ordered Mg<sub>0.75</sub>Zn<sub>0.25</sub>O (space group Cm), holes by r2SCAN + SOC => Seebeck coefficient at 600 K (doping 1e+18 per cm³) 813 μV/K, Seebeck coefficient at 600 K (doping 1e+19 per cm³) 615 μV/K, Seebeck coefficient at 600 K (doping 1e+20 per cm³) 417 μV/K, Seebeck coefficient at 600 K (doping 1e+21 per cm³) 223 μV/K
PtNi<sub>3</sub>Zr<sub>4</sub> (space group Pmm2) by DFT-r2SCAN => absorption of a small sphere in water (400 to 700 nm) 14 μm²/μm³, absorption of a small sphere in water (700 to 1350 nm) 5.0 μm²/μm³
amorphous Si<sub>95</sub>H<sub>5</sub> (2.243 g/cc) by r2SCAN+rVV10 (remark: a learned potential made the glass) => harmonic heat capacity (500 K) 0.846 J/(g K), harmonic heat capacity (600 K) 0.869 J/(g K)
C<sub>10</sub>H<sub>6</sub>S<sub>2</sub> (space group P-1), under 2 GPa by rVV10 (remark: without LO-TO splitting) => top optical phonon 3187 cm⁻¹
Cu2ZnSnO4 (space group C2/m), neutral Zn vacancy, 32-atom cell, from the pure elements by DFT-PBEsol => defect formation energy 3.5 eV
rutile MgF2 (space group P42/mnm) by revTPSS => energy of formation -3.5 eV per atom [lab value: formation enthalpy -1124 kJ/mol (quoted CODATA key value)]
Au<sub>4</sub>La<sub>2</sub>Ge<sub>3</sub>Sb (space group P-4m2) by DFT-r2SCAN => resistivity times mean free path along worst axis 33.5 ×10⁻¹⁶ Ω m²
CaKClBr<sub>2</sub> (space group Cmcm) by HSE06+BSE => binding energy of the lowest direct exciton 0.922 eV, energy of the lowest bright exciton 5.178 eV, refractive index at 589 nm with excitons 1.888
Sn<sub>2</sub>Co<sub>2</sub>Y (space group P2<sub>1</sub>/m) by DFT-r2SCAN (remark: metallic, and in good metals electrons carry most of the heat) => bulk over shear modulus 3.33, longitudinal sound speed 3.98 km/s, transverse sound speed 1.84 km/s, mean sound speed 2.07 km/s, Debye temperature 230 K, minimum lattice thermal conductivity 0.59 W/(m K)
C<sub>12</sub>H<sub>8</sub>FeN<sub>10</sub> (space group C2/m) by r2SCAN+rVV10 => elastic constant (C46) -0.4 GPa
ScSe2 (space group C2/m) by DFT-r2SCAN => hole mass (at 5° from [10−1]) 0.50 m_e, hole mass (along b) 1.3 m_e, hole mass (at 7° from [101]) 2.1 m_e
LaAs<sub>5</sub> (space group P2<sub>1</sub>/m) by DFT-r2SCAN => mean Bader basin volume (La) 22.8 Å³, mean Bader basin volume (As) 24.7 Å³